DFT results

Within r2SCAN meta-GGA, AgBi2Zr6 (P-62m, hexagonal) is found to have a resistivity times mean free path along worst axis of 54.8 ×10⁻¹⁶ Ω m². Ga6Tb (P4/nbm, tetragonal) was studied in r2SCAN meta-GGA, where its absorption of a small sphere in water (400 to 700 nm) equals 7.8 μm²/μm³ and its absorption of a small sphere in water (700 to 1350 nm) equals 2.6 μm²/μm³. Within DFT (PBEsol), Co3GePdSi3 (R3, rhombohedral) is found to have a volume of 12 Å³ per atom. stannite-type Ag2GeS4Zn was studied in r2SCAN meta-GGA, where its bulk modulus equals 66 GPa. Within HSE06+SOC, p-type conduction in CsO12P3Th2 (C2/c, monoclinic) is found to have a Seebeck coefficient at 900 K (doping 1e+18 per cm³) of 783 μV/K, a Seebeck coefficient at 900 K (doping 1e+19 per cm³) of 585 μV/K, a Seebeck coefficient at 900 K (doping 1e+20 per cm³) of 387 μV/K and a Seebeck coefficient at 900 K (doping 1e+21 per cm³) of 191 μV/K. Within PET-OMat-S+D3(BJ) (machine-learned potential), beta-GaS (P63/mmc, hexagonal) is found to have a volume of 21 Å³ per atom. When GaS (P63/mmc) is measured, the volume is 21.57 Å³/atom (diffraction). BiTe3Y (R3m, rhombohedral) was studied in r2SCAN+rVV10 and r2SCAN, where its elastic constant (C11) equals 67.1 GPa, its elastic constant (C12) equals 18.1 GPa, its elastic constant (C13) equals 16.4 GPa, its elastic constant (C33) equals 42.4 GPa, its elastic constant (C44) equals 18.7 GPa and its elastic constant (C14) equals -7.9 GPa. YbClF (P4/nmm) was studied in r2SCAN+SOC (remark: The undoped crystal's own electrons and holes change the coefficient by 10 μV/K or more up to 10¹⁹ per cm³ at 300 K, up to 10²¹ at 600 K and up to 10²¹ at 900 K, and the second set's often at heavier doping and lower temperature too. Those values, of which some even have their sign reversed, hang on the gap, and on giving electrons and holes the same relaxation time. r2SCAN usually makes a gap too narrow. HSE06 gives these bands a gap of 2.61 eV; The holes are so heavy that they may hop rather than move in bands, which the calculation assumes), where its undoped Seebeck coefficient (a, 600 K) equals -329 μV/K, its undoped Seebeck coefficient (a, 900 K) equals -226 μV/K, its undoped Seebeck coefficient (c, 600 K) equals -329 μV/K and its undoped Seebeck coefficient (c, 900 K) equals -228 μV/K. Nb5Rh (C2/m) was studied in r2SCAN meta-GGA, where its volume equals 17 Å³ per atom. Within r2SCAN+rVV10 with HSE06 band edges, PtTeSe/Mo0.25W0.75Se2 bilayer is found to have an electron barrier from the lower sheet into the upper of -0.868 eV. Within r2SCAN meta-GGA, CaSi2B2O8 (Pnma) is found to have a strongest Raman line of 609 cm-1, a strongest Raman line percent of area of 26, a strongest Raman line efficiency of 17 ×10⁻⁹ per cm per sr, a total Raman efficiency of 68 ×10⁻⁹ per cm per sr and a mean electronic permittivity of 2.70. Within r2SCAN+U, CeK2O4Pu (P2/m, monoclinic) is found to have a volume of 18 Å³ per atom.